Computed values

AgCu4Ge3La2 in P-4m2 by r2SCAN meta-GGA => nearest-neighbour Cu–Ge distance 2.39 Å, nearest-neighbour Cu–Ag distance 2.52 Å, nearest-neighbour La–Cu distance 3.21 Å
InAl3P3Sb in Pmm2, -1.5% biaxial strain in the (001) plane by r²SCAN-L => calculated min. direct gap 1.177 eV
BaHfSi3O9 in P-6c2, neutral O vacancy, O-rich by r2SCAN meta-GGA => ΔE_f 5.91 eV
BeCd3Se2Te2 in Pmm2 by DFT (PBEsol) => calculated min. direct gap 0.649 eV
AlCr5S8 in F-43m by r2SCAN meta-GGA => mean Al Bader volume 5.7 Å3, mean Cr Bader volume 10.8 Å3, mean S Bader volume 24.3 Å3
Cu2O7Se2 in Pba2 by r²SCAN+SOC => VB spin splitting 1 meV, SOC-induced conduction-band spin splitting 0.00 meV
CrI6InRb2 in I4/m by HSE06 hybrid DFT => calculated energy band gap 0.27 eV
chalcopyrite MgP2Si by MN15 => calculated energy band gap 3.18 eV [lab value: band gap = 2.2 eV]
Rb4Mn3SnCl12 in Im-3m by r²SCAN+U+rVV10 => magnitude of e²qQ/h at the Mn site 21.9 MHz, highest nuclear quadrupole resonance frequency of manganese 6.57 MHz, zz component of the Sn electric-field-gradient tensor in its principal axis system 0.00 ×10²¹ V/m²
MgV2Pt9 in P4/mmm by r²SCAN+SOC => orbital contribution to the V magnetic moment with spins oriented along the c axis 0.048 Bohr magnetons, orbital contribution to the V magnetic moment with spins oriented along the a axis 0.037 Bohr magnetons
O4SbV in P21/m by the Bethe-Salpeter equation (on r²SCAN's bands) => lowest singlet exciton binding energy from the Bethe–Salpeter equation 0.610 eV, first bright exciton energy above S_1 0.000 meV, E(first non-dark singlet) − E(S_1) 0.000 meV, total oscillator strength density of the lowest-lying bright exciton 0.66 per nm³, first bright exciton's oscillator strength in its most strongly absorbed polarisation 2.0 per nm³, exciton singlet–triplet splitting 132.0 meV
CoLiO18Sr6Ta4 in P-3 by HSE06 hybrid DFT => calculated E_gap with SO coupling 4.46 eV
scheelite O4SrW, [110] axis strained uniaxially by -1.6% by r2SCAN meta-GGA (remark: without LO-TO splitting) => maximum zone-center phonon frequency (no LO-TO splitting) 935 1/cm [lab value: unstrained O4SrW (I41/a): highest zone-centre phonon = 921 cm⁻¹ (room-temperature Raman scattering)]
hexagonal MoTe2(0001) grown on Ag2O3(010) by r²SCAN+rVV10 => work of separation per unit area 1.15 J/m^2, shortest interatomic distance across the interface 1.88 Å, interface dipole potential step ΔV -1.57 eV
CoCu2GeSe4 in I-4 by HSE06 hybrid DFT => calculated direct band gap 1.46 eV
Bi2S3 in R-3c by r²SCAN+SOC (remark: The undoped crystal's own electrons and holes change the coefficient by 10 μV/K or more up to 10¹⁸ per cm³ at 600 K and up to 10¹⁹ at 900 K, and the second set's often at heavier doping and lower temperature too. Those values hang on the gap, and on giving electrons and holes the same relaxation time. r2SCAN usually makes a gap too narrow. HSE06 gives these bands a gap of 0.86 eV) => undoped thermopower S at 600 K with relaxation time inversely proportional to the DOS 563 μV/K, undoped thermopower S at 900 K with relaxation time inversely proportional to the DOS 379 μV/K
Br4Cs2S in I4/mmm by r²SCAN+rVV10 => hull distance 83 meV atom⁻¹, cohesive energy 2.65 eV per atom, density 3.61 g/cc
monoclinic HfZrO4(10-2) grown on WC(11-20) by r²SCAN+rVV10 (remark: an idealized interface; this method failed its lab check) => inverse interface capacitance 1/C_i (ions frozen) 1.4 m²/F, ΔEOT (frozen ions) 0.5 Å
Pt(111) bonded to Ta2C(01−12) by r²SCAN+rVV10 (remark: this method failed its lab check) => interface separation energy 5.08 J/m^2, W_adh (upper limit 2 × metal surface energy) 4.20 J/m^2, contact angle (CA) 0 °
NiSiZr in Pnma by r2SCAN meta-GGA => solar-weighted absorptance of an optically thick sample 46 %, visible light transmission (VLT) through a 10 nm film 24 %, hyperbolic spectral bandwidth Δ(ħω) 0.00 eV, average imaginary part of the interband relative permittivity (800–2500 nm) 36
SV9 in Cmcm by r2SCAN meta-GGA => net magnetization 0.00 μ_B/atom
amorphous Si64H36 at 2.053 g/cm³ by r²SCAN with HSE06's shift (remark: a learned potential made the glass; this method failed a lab check: refractive index) => refractive index (633 nm) 3.479
(110) rutile NbO2 surface by r2SCAN meta-GGA => WF 3.85 eV
LiNa2O4V in Pmn21 by r2SCAN meta-GGA => magnitude of e²qQ/h at the Li site 0.064 MHz, highest nuclear quadrupole resonance frequency of lithium 0.033 MHz, zz component of the V electric-field-gradient tensor in its principal axis system 1.41 ×10²¹ V/m², (V_xx − V_yy)/V_zz at the V site 0.32, magnitude of e²qQ/h at the V site 1.78 MHz, highest nuclear quadrupole resonance frequency of vanadium 0.377 MHz
grumiplucite (Bi2HgS4) by r²SCAN+SOC (remark: The undoped crystal's own electrons and holes change the coefficient by 10 μV/K or more up to 10¹⁸ per cm³ at 900 K, and the second set's often at heavier doping and lower temperature too. Those values hang on the gap, and on giving electrons and holes the same relaxation time. r2SCAN usually makes a gap too narrow. HSE06 gives these bands a gap of 1.35 eV) => undoped thermopower at 600 K with ∇T along the direction of best electrical conduction -388 μV/K, undoped thermopower at 900 K with ∇T along the direction of best electrical conduction -357 μV/K, undoped Seebeck coefficient along the second-best conducting direction at 600 K -777 μV/K, undoped Seebeck coefficient along the second-best conducting direction at 900 K -497 μV/K, zero-doping Seebeck coefficient at 600 K in the third most conductive principal direction 122 μV/K
Ba3O6Sb2 in P-1 by r2SCAN meta-GGA => nearest-neighbour Sb–O distance 1.93 Å, nearest-neighbour Ba–O distance 2.56 Å
O3PrV in P21/c by r²SCAN+U => elastic shear modulus 78.3 GPa, Young modulus 206 GPa, Poisson's ratio σ 0.31, density 6.62 g/cc, B 182 GPa, universal elastic anisotropy index 0.34 [lab value: O3PrV (perovskite, Pnma): density = 6.759 g/cm³ (from unit-cell volume)]
CaIn9Ni2 in P6/mmm by r2SCAN meta-GGA => K_0 58 GPa
PdZr3 in Pm-3n by r2SCAN meta-GGA => electronic density of states near the Fermi level (within about 0.2 eV) 1.162 states/eV per atom
Ca3N2Sn2 in P21/m by r2SCAN meta-GGA => heat of formation -0.76 eV per atom
Se2PtS6 in C2/m by rVV10 => volume per atom 21.6 Å3/atom
amorphous Ta53Zr47 by r2SCAN meta-GGA (remark: a learned potential made the glass; some cells are partly ordered; this method failed its lab check) => total thermal conductivity κ_tot at 100 K 2.16 W m⁻¹ K⁻¹, total thermal conductivity κ_tot at 150 K 3.07 W m⁻¹ K⁻¹, total thermal conductivity κ_tot at 200 K 3.96 W m⁻¹ K⁻¹, total thermal conductivity κ_tot at 250 K 4.85 W m⁻¹ K⁻¹, total thermal conductivity κ_tot at 400 K 7.53 W m⁻¹ K⁻¹, total thermal conductivity κ_tot at 500 K 9.36 W m⁻¹ K⁻¹